Computed values

crystal, symmetry, case, functional, computed band gap [eV], measured
zinc-blende beryllium monosulfide, F-43m, -, GW (G₀W₀@LDA), 4.57, band gap 5.5 eV
Ga2Na2As2O, R3m, -, HSE06, 1.53, -
Ga2InSe2S, P1, -, DD-RSH-CAM with spin-orbit coupling, 2.20, -
beta-cadmium(II) oxalate, -, -, r²SCAN, 3.83, -
FeCo2Si2, I4/mmm, -, PBE, 0.00, -
Bi2S3 (bismuth sulphide), P-3m1, -, an optimally tuned hybrid with spin-orbit coupling, 0.93, "Bi2S3 (orthorhombic, Pnma): band gap 1.3 eV"
NaSbF6, Fm-3m, +1.5% uniaxial strain along [111], HSE06@PBE, 7.70, -
Ba2N (dibarium nitride), R-3m, -, PBE, 0.00, "band gap 0 eV (metallic, no gap)"
KClF4 (potassium tetrafluorochlorate(III)), I4/mcm, -, r²SCAN+rVV10, 3.99, -
BaSi2Se5, Fd-3m, -, HSE06, 2.82, -
InSc2N3, I4/mmm, "biaxial ε_∥ = +1.5%, (001) plane", LDA, 0.49, -
Cd2SSe, P-4m2, "-2.4% biaxial strain parallel to (001), zero out-of-plane strain", HSE06@PBE, 1.72, -
GaN4O4F7, P1, -, r²SCAN+D4, 3.42, -
V3CrAsSe3, P3m1, -, HSE06, 0.96, -
GaBAsSb, R3m, +0.8% biaxial strain in the (0001) plane, HSE06@PBE, 1.29, -
Re2Hf, P6_3/mmc, -, PBEsol, 0.00, "band gap 0 eV (a metal, no gap)"